Computed values

| Compound | Symmetry | Case | Theory | Remark | Result | lab value |
|---|---|---|---|---|---|---|
| tetragonal Ag2CuIn | I-4m2 | on the lattice of Ag2CuAl | r2SCAN meta-GGA | doubtful | avg. Fermi velocity vF 11.78 10⁵ m/s | - |
| monoclinic sodium hexafluorochromate(III) (Na3CrF6) | P21/c | - | r2SCAN+U | - | calculated lowest direct bandgap 4.23 eV | - |
| triclinic lanthanum cobaltite (LaCoO3) | P-1 | - | r2SCAN+U | - | net magnetization 0.41 T | LaCoO3 (perovskite, pseudocubic): saturation moment per atom 0.7 μB (10 K, per Co, at 25 kOe in plane; epitaxial film, tensile-strained on SrTiO3/Si(100), SQUID magnetometry) |
| trigonal Ni2Ga3 | P-3m1 | double counting: fixed, kelvin: 600 | PBEsol+DMFT at 600 K with a fixed double counting | - | share of the density of states projected onto magnetic ions at the poorer gap edge in dynamical mean-field theory (0 if there is no gap or a wide band sets it) 0.0 % | - |
| TaWNbRu | F-43m | - | DFT (PBEsol) | - | B0 263 GPa | - |
| rhombohedral Cr3Ti2CN4 | R-3m | - | PET-OMat | - | MLIP-predicted thermal pressure coefficient αK_T at 300 K 2.15 MPa/K | - |
| rhombohedral Mn2FeNbO6 | R3 | - | r2SCAN meta-GGA | - | ρ_calc 5.33 g cm⁻³; cohesive energy 5.69 eV/atom | - |
| gray antimony (Sb) | - | +2% biaxial strain in the (0001) plane | SevenNet-0 (machine-learned potential) | - | average volume per atom 33 A^3/atom | unstrained Sb (R-3m): volume 29.99 Å³/atom (78 K, diffraction) |
| Ti | Fm-3m | - | r2SCAN meta-GGA | - | dimensionless electron–phonon coupling λel-ph 1.124; electronic mean free path at T = 300 K 1.702 nm | Ti (P63/mmc): electron–phonon coupling constant 0.38 (by McMillan's formula, from Tc and Debye temperature, mu* = 0.13) |
| rhombohedral SrCaNCl | R3m | - | r2SCAN meta-GGA | - | average volume per atom 21 A^3/atom | - |
| monoclinic Cs4CrReP4 | C2/m | - | r2SCAN+rVV10 | the magnetic order is undecided | maximum magnetic moment on an individual atom 1.98 Bohr magnetons; net magnetization 0.00 T; absolute value of the spin polarization at EF 0.0 %; magnetic energy difference ΔE = E_other − EFM (lowest-energy other order) -0.3 meV per magnetic atom | - |
| zincblende boron phosphide | - | - | PBE+D3(BJ) | - | calculated VBM–CBM gap 1.4 eV | band gap 2.0 eV (adamantine, 300 K) |